{"formula": "cubic Al3BAs4", "sg": "P-43m, no. 215", "xc": "PET-OMAD-S (machine-learned potential)", "direction-averaged CLTE at 300 K [×10⁻⁶ K⁻¹]": 4.498, "Grüneisen γ(300 K)": 0.603, "isobaric heat capacity Cp at T = 300 K [J/(mol K)]": 171.84, "S(298.15 K) [J/(mol K)]": 205.76}
{"formula": "trigonal Ti5As6", "sg": "P-31m, no. 162", "xc": "a learned potential, harmonic, on a structure that the potential relaxed and DFT didn't", "MLIP ratio of the top to the bottom of the first phonon gap (1 if gapless)": 1, "EZP (ML potential) [meV/atom]": 35.7, "vibrational contribution to the entropy at T = 298 K (ML potential) [J/(mol K)]": 328}
{"formula": "monoclinic Al4CrO5(OH)5", "sg": "Cm, no. 8", "xc": "a learned potential, harmonic, at constant volume, on a structure that the potential relaxed and DFT didn't", "harmonic phonon heat capacity at 298 K calculated with a machine-learned potential [J/(mol K)]": 256}
{"formula": "rhombohedral Al4C3", "case": "pressure: 15 GPa", "xc": "PET-OMAD-S (machine-learned potential)", "softest optical mode frequency at q = 0 (negative if unstable) [1/cm]": 155.5, "direction-averaged CLTE at 300 K [×10⁻⁶ K⁻¹]": 3.788, "basal-plane linear expansion coefficient α⊥ at 300 K [×10⁻⁶ K⁻¹]": 3.644, "linear thermal expansion coefficient parallel to the c axis at 300 K [×10⁻⁶ K⁻¹]": 4.076, "Grüneisen γ(300 K)": 1.013, "isobaric heat capacity Cp at T = 300 K [J/(mol K)]": 110.25, "experiment": "Al4C3 (R-3m) at ambient pressure: heat capacity = 116.1 J/(mol K) (298.15 K)"}
{"formula": "tetragonal SrGa2Te4", "sg": "I422, no. 97", "case": "element: Sr", "xc": "r²SCAN, harmonic", "r2SCAN-calculated energy of zero-point motion [meV/atom]": 21.0, "r2SCAN phonon entropy Sph(298 K) [J/(mol K)]": 311.5, "harmonic vibrational heat capacity at 298 K calculated with r2SCAN [J/(mol K)]": 169.4, "average vibrational frequency of Sr (r2SCAN) [1/cm]": 80}
{"formula": "B3 AlP", "xc": "PBE", "direction-averaged CLTE at 300 K [×10⁻⁶ K⁻¹]": 3.610, "Grüneisen γ(300 K)": 0.542, "isobaric heat capacity Cp at T = 300 K [J/(mol K)]": 41.52, "S(298.15 K) [J/(mol K)]": 42.24, "experiment": "linear thermal expansion coefficient = 4.5 10⁻⁶/K (zinc blende), heat capacity = 42.2 J/(mol K) (300 K), standard entropy = 47.3 J/(mol K) (zincblende, 298.15 K)"}
{"formula": "tetragonal Ca2Pd2Pt2As3", "sg": "I-4m2, no. 119", "xc": "PBEsol, quasi-harmonic to first order, at constant pressure", "isobaric heat capacity Cp at 300 K (PBEsol) [J/(mol K)]": 219.6}
{"formula": "bcc Ba", "xc": "PBEsol", "remark": "doubtful", "Grüneisen γ(300 K)": 0.699, "isobaric heat capacity Cp at T = 300 K [J/(mol K)]": 26.01, "S(298.15 K) [J/(mol K)]": 62.58, "experiment": "Grüneisen parameter = 0.9 (298 K, approximate), heat capacity = 28.1 J/(mol K) (298.15 K, evaluated compilation), standard entropy = 62.8 J/(mol K) (bcc, 298 K)"}
{"formula": "orthorhombic LiMnGeF7", "sg": "Pnn2, no. 34", "xc": "a learned potential, harmonic, on a structure that the potential relaxed and DFT didn't", "MLIP ratio of the top to the bottom of the first phonon gap (1 if gapless)": 1, "EZP (ML potential) [meV/atom]": 59.3, "vibrational contribution to the entropy at T = 298 K (ML potential) [J/(mol K)]": 214}
{"formula": "cubic Sr3Ca", "sg": "Pm-3m, no. 221", "xc": "PBEsol", "direction-averaged CLTE at 300 K [×10⁻⁶ K⁻¹]": 21.24, "Grüneisen γ(300 K)": 0.990, "isobaric heat capacity Cp at T = 300 K [J/(mol K)]": 103.88, "S(298.15 K) [J/(mol K)]": 205.52}
{"formula": "rhombohedral Ba3BiN", "sg": "R3m, no. 160", "case": "element: Ba", "xc": "PBEsol, harmonic", "edge ratio ν_high/ν_low of the lowest-frequency vibrational band gap calculated with PBEsol (1 if no gap opens)": 1.3, "zero-point vibrational energy calculated with PBEsol [meV/atom]": 20.6, "vibrational entropy at 298 K (PBEsol) [J/(mol K)]": 245.0, "average Ba vibrational frequency (PBEsol) [1/cm]": 72, "PBEsol average force constant of barium [N/m]": 55, "PBEsol rms displacement of Ba along one axis at 0 K [Å]": 0.048}
{"formula": "rhombohedral MgZnSSe", "sg": "R3m, no. 160", "xc": "PET-OMAD-S (machine-learned potential)", "softest optical mode frequency at q = 0 (negative if unstable) [1/cm]": 54.44, "direction-averaged CLTE at 300 K [×10⁻⁶ K⁻¹]": 7.263, "Grüneisen γ(300 K)": 0.740, "isobaric heat capacity Cp at T = 300 K [J/(mol K)]": 91.76, "S(298.15 K) [J/(mol K)]": 126.40}